Sr2RhPtSi2 [P-4m2] / SCAN / electronic density of states near the Fermi level (within about 0.2 eV): 0.340 states/eV per atom
ordered Zn$_{0.75}$Hg$_{0.25}$Se [#42], ordered Aem2 structure / PBEsol+D3(BJ) (remark: doubtful: it includes the strain energy of another functional's geometry) / ΔH$_{f}$: -0.41 eV per atom
La2Cu4Al3Sn [P-4m2] / DFT-r2SCAN / reflectance at 450 nm: 51 % / reflectance at 550 nm: 53 % / reflectance at 633 nm: 51 % / reflectance at 650 nm: 51 %
Ba2Cd2As3 [C2/m] / r2SCAN+rVV10 / electron band mass: 0.30 mₑ
PtBrCl$_{3}$ [#9] / r2SCAN+rVV10 / conduction-band density-of-states effective mass: 7.2 mₑ / conduction-band effective DOS at 300 K: 4.9e+20 cm^-3 / ΔE to next CB: 0.00 eV / hole effective mass m$_{p}$*: 3.8 mₑ / hole DOS effective mass: 4.0 mₑ / effective density of states in the valence band at 300 K: 2e+20 cm^-3
ordered Nb$_{3}$In$_{0.25}$Al$_{0.75}$ [#47] / DFT-r2SCAN / volume-normalized absorption cross section of a small nanosphere in water (400–700 nm): 11 μm²/μm³ / volume-normalized absorption cross section of a small nanosphere in water (700–1350 nm): 4.5 μm²/μm³
ordered Mg$_{0.6}$Zn$_{0.4}$O [#12] / DFT-r2SCAN / calculated minimum vertical gap between the valence and conduction bands: 1.16 eV
monoclinic lanthanum orthotantalate [#14], V$_{La}$ / DFT-HSE06 / (+3/+2) triple donor level below the conduction band: 4.11 eV
C$_{4}$H$_{6}$N$_{4}$O$_{3}$S$_{2}$ [#2], 4 GPa / r2SCAN+D3(BJ)-ATM / volume per atom: 9.0 Å^3/atom [expt.: C4H6N4O3S2 (P-1) at ambient pressure: volume = 10.81 Å³/atom (100 K, diffraction)]
SrCu$_{3}$In$_{3}$ [#59] / DFT-r2SCAN / unscreened Drude plasma energy: 4.53 eV / lowest of the three principal unscreened plasma energies: 3.73 eV / ħω of the lowest plasmon: 11.36 eV / −Re(ε)/Im(ε) at a wavelength of 633 nm: 0.89 / opaque-surface solar absorptance α$_{sol}$: 30 % / luminous transmittance T$_{lum}$ for a 10 nm thin film: 30 %
Rb$_{5}$TlCl$_{6}$ [#12] / r2SCAN+rVV10 / u$_{rms}$(Cl) along a at 298 K: 0.175 Å / rms displacement of Cl along the b axis at 298 K: 0.175 Å / square root of the c-axis mean-square displacement (MSD) of Cl at 298 K: 0.175 Å
hexagonal Mn$_{5}$Si$_{3}$ [#193], T = 300 K / DFT-r2SCAN / frequency at 50% cumulative lattice thermal conductivity: 93 cm⁻¹ / frequency at 90% cumulative lattice thermal conductivity: 213 cm⁻¹
copper aluminium ditelluride [#122], Te$_{i}$, defect formation energy minimized over growth conditions / r2SCAN+rVV10 with HSE06 band edges / defect formation energy at the valence band maximum (q = +2): 2.68 eV / defect formation energy at the valence band maximum (q = +1): 2.61 eV / defect formation energy at the valence band maximum (q = 0): 2.69 eV / defect formation energy at the valence band maximum (q = -1): 4.18 eV / defect formation energy at the valence band maximum (q = -2): 6.04 eV
RhCo3 [Pm-3m], (311) surface, 5.4 Å film / DFT-r2SCAN / magnetic moment per atom: 1.77 Bohr magnetons per atom
NaCaPuF6 [P3] / DFT-r2SCAN / energy above the convex hull: 5 meV per atom / cohesive energy (E$_{coh}$): 5.23 eV per atom / density: 5.99 g cm⁻³ / heat of formation with spin-orbit effects included: -3.915 eV per atom
In$_{2}$NpSbO$_{8}$ [#65] / DFT-r2SCAN / mean Bader atomic volume of indium: 11.6 Å³ / mean Bader atomic volume of neptunium: 15.4 Å³ / mean Bader atomic volume of antimony: 9.2 Å³ / mean Bader atomic volume of oxygen: 13.5 Å³
Mn$_{3}$Pd$_{12}$Sb [#123] / DFT-r2SCAN / ρλ figure of merit along the worst transport axis: 23.9 ×10⁻¹⁶ Ω m² / spin polarization of the current: 4 %
FeRuIrAl [#216] / DFT-r2SCAN / occupation n_3d per Fe atom: 6.4 / DOS-weighted average of E − E$_{F}$ over occupied Fe 3d states: -3.62 eV / occupation n_4d per Ru atom: 7.6 / DOS-weighted average of E − E$_{F}$ over occupied Ru 4d states: -2.35 eV / occupation n_5d per Ir atom: 8.1 / DOS-weighted average of E − E$_{F}$ over occupied Ir 5d states: -3.16 eV
Na4BaO3 [Cc] / DFT-r2SCAN / energy above the convex hull: 79 meV per atom / cohesive energy (E$_{coh}$): 3.49 eV per atom / density: 3.24 g cm⁻³
La$_{2}$AgAl [#25] / DFT-r2SCAN / reflectance at 450 nm: 55 % / reflectance at 550 nm: 63 % / reflectance at 633 nm: 61 % / reflectance at 650 nm: 62 %
MoTi$_{5}$ZrN$_{7}$ [#160] / SevenNet-l3i5 (machine-learned potential) / ΔH$_{f}$: -1.51 eV per atom
Th2NbB6C3 [P6/mmm] / DFT-r2SCAN / DOS-weighted average of E − E$_{F}$ over occupied B 2p states: -5.15 eV / occupation n_2p per C atom: 3.2 / DOS-weighted average of E − E$_{F}$ over occupied C 2p states: -4.69 eV
Fm-3m HfO2(110), distorted by relaxation, on Fm-3m Al(110) / r2SCAN+rVV10 (remark: this method missed its lab check) / bulk static ε$_{zz}$ of the film material (z along the film normal): 31.9 / surface-normal component of the film material's bulk electronic dielectric tensor: 4.93
monoclinic MoTe$_{2}$(001) on GdVO$_{4}$(100) / r2SCAN+rVV10 with HSE06 band edges (remark: this method failed a lab check: a barrier's change between two metals on one substrate; 4f levels left out) / electron injection barrier: 0.90 eV / hole injection barrier: 3.56 eV